Simulation summary

r²SCAN gives potassium sodium hexafluorosilicate (KNaSiF6) in F-43m, no. 216 a computed energy band gap of 8.36 eV.
HSE06@PBE predicts that a 2D sheet of thallium gallium diselenide (TlGaSe2) has a computed energy band gap of 1.56 eV.
In the lab, RbF (Fm-3m) shows a band gap of 10.3 eV. r²SCAN gives rock-salt rubidium fluoride a computed energy band gap of 6.37 eV.
PBEsol predicts that Ni2AsBr in P-4m2 (+2.4% uniaxial strain along [100]) has a computed energy band gap of 0.00 eV.
r²SCAN gives Li2Be2O3 in Pnnm, no. 58 a computed energy band gap of 6.86 eV.
WC predicts that 1T-lithium titanium disulfide has a computed energy band gap of 0.00 eV.
r²SCAN predicts that Sc4Hf6Co2Ni7 in P-1, no. 2 has a computed energy band gap of 0.00 eV.
GLLB-SC predicts that indium(I) iodide (InI) in Cmcm, no. 63 has a computed energy band gap of 1.58 eV.
r²SCAN predicts that MnNiH in P4/mmm, no. 123 has a computed energy band gap of 0.00 eV.
Experiment gives unstrained GaSe (P63/mmc) a band gap of 2.0 eV. revPBE gives β-gallium selenide in P63/mmc, no. 194 (under biaxial strain of +2.4% in the (0001) plane) a computed energy band gap of 0.40 eV.
r²SCAN gives Pb2GaNbO6 in Cm a computed energy band gap of 2.59 eV.
r²SCAN predicts that the (0001) face of AuInSn in R-3m, no. 166 (7.6 Å thin film) has a computed energy band gap of 0.00 eV.